| formula | space group | case | method | remark | result | experimental value |
|---|---|---|---|---|---|---|
| chalcopyrite silver indium sulfide | - | - | HSE06 | - | theoretical min. direct gap 1.47 eV; theoretical Eg (with SOC) 1.46 eV | band gap = 1.9 eV (chalcopyrite), band gap = 1.88 eV (chalcopyrite, 300 K, direct) |
| LaGaN | Cmcm | (001) slab | r²SCAN+rVV10 | perhaps lowered by a distortion | E_surf 1.07 J m-2 | - |
| Cs2KTlCl4 | P2/m | - | r²SCAN+rVV10 | - | energy above the ground-state hull 39 meV per atom; atomization energy per atom 3.27 eV per atom; crystal density 3.76 g/cm³; formation energy per atom including spin-orbit coupling -1.985 eV per atom | - |
| Ga3AlP2Sb2 | Cm | - | PET-OMAD-S (machine-learned potential) | - | atomic volume 24.3 A^3/atom | - |
| Na2Ba2BiSb | P-6m2 | - | r²SCAN shifted to the HSE06 gap + SOC | - | theoretical excess of the optical onset over the energy gap 0.61 eV; direct absorption onset at α = 10 μm⁻¹ 1.52 eV; α_dir(589 nm) 24 per μm; limiting efficiency of a 0.5-micrometre-thick solar cell based on the direct absorption spectrum 6.3 % | - |
| MgNb2Ir2 | P4/mbm | - | r2SCAN | - | volume-normalized absorption cross section of a small nanosphere in water (400–700 nm) 11 μm²/μm³; volume-normalized absorption cross section of a small nanosphere in water (700–1350 nm) 4.0 μm²/μm³ | - |
| Sc3Zr2N5 | C2/m | - | PBEsol | - | ρel-ph (T = 300 K, lowest-resistivity direction) 10.78 μΩ-cm; resistivity anisotropy ρ_max/ρ_min 1.07; ρph(77 K) from Ziman's resistivity formula 0.45 μΩ-cm; phonon-limited (1/ρ)(dρ/dT) at T = 300 K 0.505 % per K; Drude relaxation time at 300 K 12.7 fs; PBEsol plasma energy 5.86 eV | - |
| Ca2Zn3Sn6 | Cmcm | - | r2SCAN | - | average Bader charge of Ca 1.39 e; average Bader charge of Zn -0.13 e; average Bader charge of Sn -0.40 e | - |
| RuPdGa2 | Fm-3m | - | SCAN | - | mean density of states in a window of roughly ±0.2 eV centred on EF 0.408 states/eV per atom; average electron speed at the Fermi level 4.815 10⁵ m/s | - |
| TlPmGeS4 | P21/m | - | r²SCAN+rVV10 | - | germanium 4p occupation number per atom 2.2; sulfur 3p occupation number per atom 4.6; S 3p-band center vs. VBM (occupied states) -1.95 eV | - |
| Y2In2SeS3 | P3m1 | - | r²SCAN and r²SCAN+rVV10 | - | static dielectric constant 33.6 | - |
| Cd5HgO6 | C2/m | +0.8% biaxial strain parallel to (001) | HSE06 | doubtful | theoretical lowest direct bandgap 0.291 eV | - |
| half-Heusler LiAlSi | - | - | r2SCAN | signs depend on the cell's orientation | electronic contribution to the electro-optic coefficient r41 1.46 pm/V | - |
| monoclinic double perovskite Sr2CaMoO6 | - | La dopant on a Sr site (La_{Sr}) | r²SCAN with HSE06 band edges | further charges may be stable; Its formation energy is below zero at every Fermi level, so either the crystal takes up this defect in bulk, or a competing phase that would limit it isn't listed | transition level ε(1+/0) measured from the VBM 3.11 eV; transition level ε(1+/0) measured down from the CBM 0.68 eV | - |
| hexagonal niobium disilicide | - | - | rev-vdW-DF2 | - | atomic volume 14.7 A^3/atom | volume = 14.60 Å³/atom (diffraction) |
| cesium niobate | P21/c | temp. 300 K | r2SCAN | - | upper cut-off frequency enclosing 50% of the integrated spectral thermal conductivity κ(ω) for 100 nm grains 56 cm⁻¹; upper cut-off frequency enclosing 90% of the integrated spectral thermal conductivity κ(ω) for 100 nm grains 447 cm⁻¹ | - |
| Ce2NpO6 | P-3m1 | - | r2SCAN | - | theoretical energy band gap 0.51 eV | - |
| ScTiAs2 | R-3m | - | r2SCAN | - | MFA critical temperature Tc 110 K; asymptotic Curie temperature 110 K | - |
| a-Mg0.35Al0.31Si0.18Y0.16Ox | - | - | a learned potential | - | density (d) 3.264 g/cm³; atomic density 80.733 atoms/nm³; cation coordination number (average) 4.772 | - |
| C2H6BaN4O5 | P21/c | - | r²SCAN+rVV10 | - | modulus of rigidity (G) 12.1 GPa; elastic modulus (E) 32.4 GPa; Poisson coefficient 0.34; crystal density 2.71 g/cm³; B 30.3 GPa; universal anisotropic index 2.0 | - |
| SrMnSbO6 | P312 | - | r²SCAN+U | - | DOS at the Fermi level 0.51 per eV per atom | - |
| α-cobalt(II) iodide | P-3m1 | r2SCAN+U+rVV10 relaxed structure | HSE06 | - | theoretical min. direct gap 2.71 eV | - |
| HfNbCoGe2 | C2/m | +1% biaxial strain in the (001) plane | r2SCAN | - | longest Ge–X distance (X = first-shell neighbor) 2.900 Å; strain component in the direction normal to (001) -0.891 % | - |
| lithium iron(III) phosphate | P21/c | - | r²SCAN+U | - | theoretical energy band gap 2.89 eV | - |
| Nb3WTi2C6 | P-3m1 | - | PBEsol | without LO-TO splitting | maximum zone-center phonon frequency (no LO-TO splitting) 687 cm⁻¹ | - |
| zinc-blende GaP | F-43m | Te on P's site next to Te on P's site | r2SCAN | - | lowest energy found at a separation of 5.45 Å relative to the nearest-neighbor pair (charge state +2) -0.09 eV | - |
| Sc4SeS3 | P63/mmc | - | r2SCAN | - | second-order elastic constant C11 162 GPa; second-order elastic constant C12 68.4 GPa; second-order elastic constant C13 71.2 GPa; second-order elastic constant C33 171 GPa; second-order elastic constant C44 84.2 GPa | - |
| NbVF6 | P-1 | - | r²SCAN+U | - | modulus of rigidity (G) 17 GPa; elastic modulus (E) 38 GPa | - |
| La4As2O3S6 | Iba2 | (100) slab, top layer AsS, then S, S and La | r2SCAN | - | outward relaxation of surface S atoms relative to the slab center -0.19 Å; outward relaxation of surface As atoms relative to the slab center -0.39 Å | - |
| a-Hf0.4Zr0.35Al0.25Ox | - | - | r²SCAN+rVV10 | a learned potential made the glass; this method failed its lab check; its conductivities tend to be low | Allen–Feldman thermal conductivity κAF at 300 K 0.901 W/(m K); heat diffusivity at 300 K 0.359 mm²/s | - |
| Sn3S2Se4 | Cm | +1% biaxial strain parallel to (001) | r²SCAN+D3(BJ) | - | energy relative to the unstrained structure 1.106 meV per atom; avg. in-plane stress (+ = tension) 0.681 GPa | - |
| NiB/4H-SiC(0001) metal-semiconductor junction | - | - | r²SCAN with HSE06 band edges | this method failed its lab check | n-type Schottky barrier 1.93 eV; p-type Schottky barrier 1.20 eV | - |